MgSb<sub>2</sub> (space group Pna2<sub>1</sub>)
functional: r²SCAN+rVV10
computed min. direct gap: 1.41 eV

MgZn<sub>2</sub>O<sub>3</sub> (space group P3m1)
functional: r2SCAN meta-GGA
computed min. direct gap: 1.77 eV
experiment: MgZn2O3 (alloy, P63mc): band gap 3.99 eV (film, optical transmission)

MnInVF<sub>6</sub> (space group C2)
functional: HSE06 hybrid DFT
computed min. direct gap: 3.09 eV

C<sub>2</sub>H<sub>8</sub>Cl<sub>6</sub>CuNZr (space group P2<sub>1</sub>/c)
functional: HSE06 hybrid DFT
computed min. direct gap: 3.66 eV
computed band-gap energy (incl. SOC): 3.63 eV

Na<sub>3</sub>Cd<sub>2</sub>RhO<sub>6</sub> (space group C2/m)
functional: HSE06 hybrid DFT
computed min. direct gap: 1.17 eV

C<sub>5</sub>H<sub>6</sub>N<sub>3</sub>NaO<sub>7</sub> (space group P2<sub>1</sub>/m)
functional: r²SCAN+rVV10
computed min. direct gap: 2.29 eV

In<sub>2</sub>GeS<sub>4</sub> (space group C2/m)
functional: HSE06 hybrid DFT
computed min. direct gap: 1.73 eV
computed band-gap energy (incl. SOC): 1.15 eV

PtSnO<sub>4</sub> (space group P2/m)
functional: HSE06 hybrid DFT
computed min. direct gap: 1.54 eV
computed band-gap energy (incl. SOC): 1.71 eV
computed spin-orbit-corrected direct band-gap energy: 1.71 eV

perovskite YGaO<sub>3</sub> (space group Pnma)
functional: HSE06 hybrid DFT
computed min. direct gap: 5.83 eV
computed band-gap energy (incl. SOC): 5.83 eV
ρ<sub>calc</sub>: 6.27 g cm⁻³
energy relative to competing phases: 45 meV per atom

Ba<sub>3</sub>Sc<sub>2</sub>Sb<sub>4</sub> (space group C2/m)
functional: HSE06 hybrid DFT
computed min. direct gap: 0.64 eV
computed band-gap energy (incl. SOC): 0.35 eV
computed spin-orbit-corrected direct band-gap energy: 0.61 eV

layered perovskite Rb<sub>2</sub>MnF<sub>4</sub>
functional: HSE06 hybrid DFT
computed min. direct gap: 5.03 eV

CsHg<sub>2</sub>PuCl<sub>8</sub> (space group P-1)
functional: r²SCAN+rVV10
computed min. direct gap: 0.92 eV
computed band-gap energy (incl. SOC): 0.61 eV

PdS2O7 (space group P21/c)
functional: HSE06 hybrid DFT
computed min. direct gap: 3.06 eV
computed band-gap energy (incl. SOC): 2.99 eV

BaFePoO<sub>6</sub> (space group C2)
functional: HSE06 hybrid DFT
computed min. direct gap: 1.90 eV
computed band-gap energy (incl. SOC): 1.78 eV

ZrSiTe4 (space group Cmc21)
functional: HSE06 hybrid DFT
computed min. direct gap: 0.88 eV

double perovskite La<sub>2</sub>MgGeO<sub>6</sub>
functional: HSE06 hybrid DFT
computed min. direct gap: 6.11 eV
computed band-gap energy (incl. SOC): 5.98 eV

TlSm<sub>2</sub>F<sub>7</sub> (space group Cmmm)
functional: HSE06 hybrid DFT
remark: 4f levels left out
computed min. direct gap: 6.90 eV

wurtzite MgTe (space group P6<sub>3</sub>mc), lattice parameters and atomic positions from r2SCAN+rVV10
functional: B3LYP
computed min. direct gap: 3.80 eV
experiment: band gap 3.49 eV (β, wurtzite, direct)

ordered Ge<sub>0.5</sub>Si<sub>0.5</sub>O<sub>2</sub> (space group I-4)
functional: HSE06 hybrid DFT
computed min. direct gap: 6.87 eV

Gd<sub>2</sub>HfO<sub>5</sub> (space group Pnma)
functional: HSE06 hybrid DFT
computed min. direct gap: 5.47 eV
computed band-gap energy (incl. SOC): 5.41 eV

iron ludwigite (Fe<sub>3</sub>O<sub>2</sub>(BO<sub>3</sub>)) (space group Pbam)
functional: HSE06 hybrid DFT
computed min. direct gap: 1.55 eV

C<sub>7</sub>H<sub>5</sub>FO<sub>2</sub> (space group P2<sub>1</sub>/c)
functional: HSE06 hybrid DFT
computed min. direct gap: 4.48 eV
computed band-gap energy (incl. SOC): 4.34 eV

YNbRh<sub>2</sub>Bi<sub>2</sub> (space group Pmn2<sub>1</sub>)
functional: HSE06 hybrid DFT
computed min. direct gap: 1.18 eV
computed band-gap energy (incl. SOC): 0.93 eV
computed spin-orbit-corrected direct band-gap energy: 1.14 eV

ordered BaHf<sub>0.5</sub>Ti<sub>0.5</sub>N<sub>2</sub> (space group P4mm)
functional: HSE06 hybrid DFT
computed min. direct gap: 1.98 eV
computed band-gap energy (incl. SOC): 1.87 eV
computed spin-orbit-corrected direct band-gap energy: 1.87 eV